Simulation summary

HSE06 predicts that Ag2Sn3PbAs6 (P1) has an atomic volume of 28.3 Å^3/atom.
r2SCAN+U predicts that rhombohedral lanthanum cobalt manganite has a Curie point T_c of 241 K, a mean-field critical temperature of 355 K, a paramagnetic Curie temperature θ_p of 355 K, a magnon band width of 135 meV, a D_sw of 123 meV Å² and an exchange stiffness parameter of 2.5 pJ/m. In experiments on La2CoMnO6 (double perovskite, P21/c), the Curie temperature is 226 K.
r2SCAN gives KCr3Se3 (P63/m) an energy separation to the next valence band of the same spin of 0.02 eV.
r2SCAN predicts that Ba2PtAu3Sn4 (P-4m2) has an enthalpy of formation of -0.68 eV per atom.
r2SCAN+rVV10 with HSE06 band edges gives a C15 NdPt2 (110)/cubic ZnS (110) Schottky contact (remark: this method failed a lab check: a barrier's change between two metals on one substrate; 4f levels left out) an n-SBH of 1.40 eV and a p-SBH of 2.00 eV.
PBEsol predicts that V2Al (Cmcm) (at 6 GPa) has an atomic volume of 13.2 Å^3/atom.
r2SCAN predicts that YAg8In3 (P3m1) has an absorptive part of the interband relative permittivity at 3 eV of 6.1 and an absorptive part of the interband relative permittivity at 5 eV of 3.7.
r2SCAN gives LaTi2Co2 (I4/mmm) a La-5d N(E_F) per eV per La atom of 0.85, a La-4f N(E_F) per eV per La atom of 0.076, a Ti-3d N(E_F) per eV per Ti atom of 0.94 and a Co-3d N(E_F) per eV per Co atom of 0.42.
r2SCAN+U gives K5Pu3O12 (P-62m) an atomic volume of 17.1 Å^3/atom.
r2SCAN predicts that InAlS2 (C2) has an enthalpy of formation of -0.93 eV per atom.
r2SCAN predicts that the (010) face of orthorhombic perovskite barium plutonate (outermost layer O, subsurface Pu, from the bulk band edges) has a VBM depth below vacuum of 3.09 eV.
HSE06 gives the (110) face of half-Heusler YAuSn (outermost layer YAuSn, subsurface YAuSn, from the bulk band edges) a VBM depth below vacuum of 3.99 eV.
r2SCAN gives the (100) face of B2 nickel monoaluminide (Pm-3m) (outermost layer Al, subsurface Ni) a work function of 3.90 eV. In the lab, NiAl (CsCl structure (B2), Pm-3m) shows a work function of 4.81 eV ((110) face, photoemission low-energy cutoff).
r2SCAN gives YRuZn (Pnma) a minimum Ru–Zn interatomic distance of 2.57 angstrom and a minimum Y–Ru interatomic distance of 2.91 angstrom.
r2SCAN predicts that the (101) face of Sr2As7I (P21/m) has a surface energy per unit area of 0.21 J m-2.
r2SCAN+rVV10 gives In3Se2S2 (C2/m) a color coordinate L* of 52, a CIELAB a* of -3, a CIE 1976 b* coordinate of -12 and a C* of 12.